Computed values

FeNbSb half-Heusler
functional: DFT-PBEsol
mean coefficient of linear thermal expansion at T = 300 K: 6.526 ×10⁻⁶ K⁻¹
thermodynamic Grüneisen parameter γth at 300 K: 1.620
constant-pressure heat capacity (Cp) at 300 K: 69.09 J/(mol K)
entropy at 298.15 K: 83.10 J/(mol K)
measured: linear thermal expansion coefficient = 8 10⁻⁶/K (powder, 300 to 1073 K, high-temperature XRD in He)

Ca3LiAsO6 (#167), element: Ca
functional: r²SCAN, harmonic, at constant volume
harmonic heat capacity CV at 298 K (r2SCAN): 212 J/(mol K)

Lu2ThO4F2 (P-3m1), element: Th
functional: PBEsol, harmonic
upper bound over lower bound of the lowest phononic bandgap from DFT-PBEsol (taken as 1 without a gap): 1
ZPE (PBEsol): 53.6 meV per atom
PBEsol vibrational entropy S_vib at 298 K: 211.5 J/(mol K)
Th-projected mean phonon frequency from PBEsol: 144 cm⁻¹
thorium mean force constant ⟨F⟩ calculated with PBEsol: 357 N/m
DFT-PBEsol per-axis ⟨u²⟩^(1/2) of Th at T = 0 K: 0.025 Å

half-Heusler RhThSb
functional: r²SCAN, harmonic
DFT (r2SCAN) vibrational entropy at T = 298 K: 125.7 J/(mol K)
lowest phonon frequency at cell-doubling wave vectors from r2SCAN (negative values denote imaginary modes): 72 cm⁻¹
r2SCAN maximum zone-center phonon frequency without the nonanalytic correction: 149 cm⁻¹
⟨ωph⟩ (r2SCAN): 112 cm⁻¹
zero-point energy (ZPE) calculated with r2SCAN: 20.8 meV per atom
frequency of the leading phonon instability in r²SCAN (negative, 0 if no mode is unstable): 0 cm⁻¹

La2Pt3Ge5 (Ibam)
functional: PBEsol, quasi-harmonic to first order, at constant pressure, with the electrons' part, if any
Cp at 300 K (PBEsol): 247 J/(mol K)

Ga2AlCu3O6 (#12)
functional: PET-OMAD-S (machine-learned potential)
mean coefficient of linear thermal expansion at T = 300 K: 6.499 ×10⁻⁶ K⁻¹
thermodynamic Grüneisen parameter γth at 300 K: 1.038
constant-pressure heat capacity (Cp) at 300 K: 229.3 J/(mol K)
entropy at 298.15 K: 240.5 J/(mol K)

Fe2AsSe3 (#6), double counting: fixed, kelvin: 600
functional: PBEsol+DMFT at 600 K with a fixed double counting
proportion of states on the magnetic ions at the poorer edge of the DMFT band gap, defined as 0 if the gap is absent or set by a broad band: 0.0 %
electronic heat capacity coefficient by DMFT: 18.6 mJ/(mol K²)

HgCdS2 (#115)
functional: PET-OMAD-S (machine-learned potential)
lowest ω_opt(Γ) (< 0 if imaginary): 33.42 cm⁻¹
mean coefficient of linear thermal expansion at T = 300 K: 2.944 ×10⁻⁶ K⁻¹
thermodynamic Grüneisen parameter γth at 300 K: 0.338
constant-pressure heat capacity (Cp) at 300 K: 93.48 J/(mol K)
entropy at 298.15 K: 162.04 J/(mol K)

Ti3Al (P63/mmc), at 1.5 GPa
functional: DFT-PBEsol
remark: doubtful: the result may have an error that comes from the set-up or the analysis
mean coefficient of linear thermal expansion at T = 300 K: 7.411 ×10⁻⁶ K⁻¹
in-plane (⊥ c) coefficient of linear thermal expansion at 300 K: 7.318 ×10⁻⁶ K⁻¹
αc at 300 K: 7.598 ×10⁻⁶ K⁻¹
thermodynamic Grüneisen parameter γth at 300 K: 1.214
constant-pressure heat capacity (Cp) at 300 K: 90.12 J/(mol K)
entropy at 298.15 K: 98.12 J/(mol K)
measured: Ti3Al (D0_19, P63/mmc) at ambient pressure: linear thermal expansion coefficient = 12 10⁻⁶/K; Ti3Al (P63/mmc) at ambient pressure: linear thermal expansion coefficient = 12 10⁻⁶/K (296 to 1273 K)

α-Bi2Mg3 (#164)
functional: PET-OMAD-S (machine-learned potential)
entropy at 298.15 K: 209.80 J/(mol K)
measured: standard entropy = 191.9 J/(mol K) (298 K)

Y5Ge3 (P63/mcm)
functional: PET-OMAD, quasi-harmonic to first order, at constant pressure, on a structure that the potential relaxed and DFT didn't
MLIP-predicted specific heat at constant pressure at 300 K: 194.4 J/(mol K)

LuBa2RbSi2O8 (#15)
functional: r²SCAN, quasi-harmonic to first order, at constant pressure, with the electrons' part, if any
constant-pressure heat capacity Cp at 300 K computed with the r2SCAN functional: 270 J/(mol K)

NaCl-type KBr
functional: DFT-PBEsol
mean coefficient of linear thermal expansion at T = 300 K: 39.82 ×10⁻⁶ K⁻¹
thermodynamic Grüneisen parameter γth at 300 K: 1.603
constant-pressure heat capacity (Cp) at 300 K: 51.86 J/(mol K)
entropy at 298.15 K: 96.30 J/(mol K)
measured: linear thermal expansion coefficient = 38.5 10⁻⁶/K (rocksalt), Grüneisen parameter = 1.68 (298.15 K, thermodynamic), heat capacity = 12.82 cal/(mol K) (298 K), standard entropy = 96.41 J/(mol K) (B1, 298 K)

TmCuO3 (R3c)
functional: PBEsol, harmonic, at constant volume
constant-volume heat capacity at 298 K (PBEsol, harmonic approximation): 100.5 J/(mol K)

AgIr3 (#123)
functional: DFT-PBEsol
lowest ω_opt(Γ) (< 0 if imaginary): 99.75 cm⁻¹
mean coefficient of linear thermal expansion at T = 300 K: 7.507 ×10⁻⁶ K⁻¹
thermodynamic Grüneisen parameter γth at 300 K: 2.229
constant-pressure heat capacity (Cp) at 300 K: 99.20 J/(mol K)
entropy at 298.15 K: 142.88 J/(mol K)

NbTa3 (#225)
functional: PET-OMAD-S (machine-learned potential)
mean coefficient of linear thermal expansion at T = 300 K: 8.090 ×10⁻⁶ K⁻¹
thermodynamic Grüneisen parameter γth at 300 K: 1.794
constant-pressure heat capacity (Cp) at 300 K: 98.24 J/(mol K)
entropy at 298.15 K: 168.16 J/(mol K)

Re3KO2N4 (#38), element: K
functional: PBEsol, harmonic
upper bound over lower bound of the lowest phononic bandgap from DFT-PBEsol (taken as 1 without a gap): 1.58
ZPE (PBEsol): 78.2 meV per atom
PBEsol vibrational entropy S_vib at 298 K: 173 J/(mol K)
K-projected mean phonon frequency from PBEsol: 110 cm⁻¹
potassium mean force constant ⟨F⟩ calculated with PBEsol: 32 N/m

Ba3TaCuAs4 (Pmc21), temperature: 300
functional: self-consistent phonons (a learned potential corrected by r²SCAN, on DFT's structure as the potential relaxed it when warm)
vibrational entropy at 300 K by SCPH in a potential corrected to r2SCAN: 391.5 J/(mol K)
degree of anharmonicity σ at 300 K from SCPH with a machine-learned potential corrected to r2SCAN, neglecting zero-point vibrations: 0.24

KF (#225)
functional: PET-OMAD-S (machine-learned potential)
mean coefficient of linear thermal expansion at T = 300 K: 38.13 ×10⁻⁶ K⁻¹
thermodynamic Grüneisen parameter γth at 300 K: 1.711
constant-pressure heat capacity (Cp) at 300 K: 50.18 J/(mol K)
entropy at 298.15 K: 68.24 J/(mol K)
measured: linear thermal expansion coefficient = 31.4 10⁻⁶/K (300 K), Grüneisen parameter = 1.45 (298.15 K, thermodynamic), heat capacity = 49.04 J/(mol K) (298 K), standard entropy = 66.57 J/(mol K) (298 K)

CuCsSe (#63), element: Cu
functional: PBEsol, harmonic
upper bound over lower bound of the lowest phononic bandgap from DFT-PBEsol (taken as 1 without a gap): 1.28
ZPE (PBEsol): 19.6 meV per atom
PBEsol vibrational entropy S_vib at 298 K: 147.6 J/(mol K)
constant-volume heat capacity at 298 K (PBEsol, harmonic approximation): 72.3 J/(mol K)
Cu-projected mean phonon frequency from PBEsol: 143 cm⁻¹
DFT-PBEsol per-axis ⟨u²⟩^(1/2) of Cu at T = 298 K: 0.159 Å

hcp Y (#194)
functional: DFT-PBEsol
lowest ω_opt(Γ) (< 0 if imaginary): 89.50 cm⁻¹
mean coefficient of linear thermal expansion at T = 300 K: 7.132 ×10⁻⁶ K⁻¹
thermodynamic Grüneisen parameter γth at 300 K: 0.664
constant-pressure heat capacity (Cp) at 300 K: 25.75 J/(mol K)
entropy at 298.15 K: 44.48 J/(mol K)
measured: linear thermal expansion coefficient = 10.6 10⁻⁶/K (polycrystal, 295 K, CRC Handbook value), Grüneisen parameter = 1, heat capacity = 26.4 J/(mol K) (298 K), standard entropy = 44.4 J/(mol K) (α, 298 K)

AlZn2SbN4 (#7)
functional: PBEsol, harmonic, at constant volume
constant-volume heat capacity at 298 K (PBEsol, harmonic approximation): 144.0 J/(mol K)

ZnCdS2 (#160)
functional: DFT-PBEsol
lowest ω_opt(Γ) (< 0 if imaginary): 53.07 cm⁻¹
mean coefficient of linear thermal expansion at T = 300 K: 6.007 ×10⁻⁶ K⁻¹
thermodynamic Grüneisen parameter γth at 300 K: 0.701
constant-pressure heat capacity (Cp) at 300 K: 91.84 J/(mol K)
entropy at 298.15 K: 131.52 J/(mol K)

AlSb (#216), at 2 GPa
functional: DFT-PBEsol
thermodynamic Grüneisen parameter γth at 300 K: 0.310
constant-pressure heat capacity (Cp) at 300 K: 45.24 J/(mol K)
entropy at 298.15 K: 66.08 J/(mol K)
measured: AlSb (F-43m) at ambient pressure: Grüneisen parameter = 0.6 (high-temperature value, thermal expansion), heat capacity = 48.4 J/(mol K) (273 K), standard entropy = 15.36 cal/(mol K) (298 K)